DFT results

In the lab, unstrained CsAuBr3 (I4/mmm) shows a band gap of 1.6 eV. According to revPBE+D3(BJ), CsAuBr3 [I4/mmm] (on the lattice of CsAuI3) has a computed Eg (direct) of 1.080 eV. In experiments on SiC (F-43m), the smallest direct gap is 6.0 eV (3C, 298 K). According to PBE0@PBE, 3C-silicon carbide has a computed Eg (direct) of 6.415 eV. As measured, BaF2 (Fm-3m) has a smallest direct gap of 11.0 eV (far-UV reflectance). At the GW (G₀W₀@LDA) level, cubic barium fluoride shows a computed Eg (direct) of 10.18 eV. According to HSE06@PBE, niningerite (magnesium sulfide) (+2% uniaxial strain along [001]) has a computed Eg (direct) of 4.785 eV. As measured, MgO (rock-salt, Fm-3m) at ambient pressure has a band gap of 7.8 eV (approximate). At the DFT-PBEsol level, MgO (magnesium oxide) (at 9 GPa) shows a computed Eg (direct) of 5.144 eV. According to DFT-PBE, SrPbTi2O6 [I4mm] has a computed Eg (direct) of 2.073 eV. Experiment gives MgZnO2 (alloy, P63mc) a band gap of 4.5 eV (film). At the PBE0@PBE level, MgZnO2 [P-4m2] (-2% biaxial strain in the (100) plane) shows a computed Eg (direct) of 4.492 eV. According to PBE0@PBE, NaNCO [R3m] (+1.5% biaxial strain in the (0001) plane, other dimensions held) has a computed Eg (direct) of 6.847 eV. According to HSEsol, a sheet of In2S3 has a computed Eg (direct) of 1.979 eV. Experiment gives KTaO3 (Pm-3m) at ambient pressure a smallest direct gap of 4.35 eV (single crystal, spectroscopic ellipsometry). According to TASK, KTaO3 (potassium tantalate) [Pm-3m] (at 4 GPa) has a computed Eg (direct) of 3.853 eV. According to HSE06@PBE, the (001) facet of thenardite (sodium sulfate) (9.3 Å film) has a computed Eg (direct) of 6.570 eV. In experiments on Ca2ZnN2 (I4/mmm), the smallest direct gap is 1.9 eV (crystalline Ca2ZnN2, powder). At the DFT-PBE level, Ca2ZnN2 [I4/mmm] shows a computed Eg (direct) of 0.990 eV.